compound; space group; functional; E_form [eV per atom]; lab value
V2Mn2Ga; I4mm; DFT-r2SCAN; -0.26; -
Er2MnC4; P-1; DFT-r2SCAN; -0.39; -
Pd5Ga2Ge; Pbam; DFT-r2SCAN; -0.56; -
La8Ir3Te4S; R-3m; r²SCAN+rVV10; -1.51; -
Fe7Ni; Im-3m; DFT-HSE06; -0.09; -
BaZn; P63/mmc; r²SCAN+rVV10; -0.18; -
K6Na3GaP4; P6_3/mmc; r²SCAN+rVV10; -0.52; -
BaBiSb; P2_1/m; r²SCAN+rVV10; -0.86; -
GdBi4O8; Cm; DFT-r2SCAN; -1.62; -
Pb4Ga4GeS12; P-421c; DFT-PBEsol; -0.61; -
Ba2GdInTe5; Cmc2_1; RPBE; -1.32; -
CaNpO4; C2/m; r²SCAN+rVV10; -3.27; -
GdRu2; P6_3/mmc; vdW-DF2; -0.35; formation enthalpy = -65.1 kJ/mol (powder, direct synthesis calorimetry)
Sr3PdBi2; Pnma; r²SCAN+rVV10; -1.01; -
YVB4; P6/mmm; DFT-r2SCAN; -0.71; -
TiAgGa2; P4/mmm; DFT-HSE06; -0.28; -